DFT results

Within HSE06, Li<sub>2</sub>MnHfO<sub>4</sub> in I-4m2, #119 is found to have a theoretical min. direct gap of 3.45 eV and a bandgap calculated with spin–orbit coupling (SOC) of 3.44 eV. Within HSE06, Gd2S3-type Sc<sub>2</sub>O<sub>3</sub> is found to have a theoretical min. direct gap of 3.97 eV. As measured, Sc2O3 (Ia-3) has an optical gap of 5.65 eV (polycrystal, Tauc analysis of the UV absorption edge). Within HSE06, ErYMgS<sub>4</sub> in Imma, #74 (remark: 4f levels left out) is found to have a theoretical min. direct gap of 2.78 eV. alpha-NbO<sub>2</sub> was studied in HSE06, where its theoretical min. direct gap equals 1.64 eV and its bandgap calculated with spin–orbit coupling (SOC) equals 1.49 eV. In experiments on it, the band gap is 0.88 eV. Y2Mo2O7 in I41/a was studied in HSE06, where its theoretical min. direct gap equals 1.44 eV. TlAlSb<sub>2</sub> in I-42d, #122 was studied in HSE06+D3, where its theoretical min. direct gap equals 0.72 eV, its crystallographic density D<sub>x</sub> equals 6.32 g/cc and its formation energy with respect to competing phases equals 97 meV atom⁻¹. RbAgTc<sub>2</sub>O<sub>8</sub> in C2/m, #12 was studied in r2SCAN, where its theoretical min. direct gap equals 2.21 eV. Within HSE06, FeBr<sub>3</sub> in R-3, #148 is found to have a theoretical min. direct gap of 2.36 eV.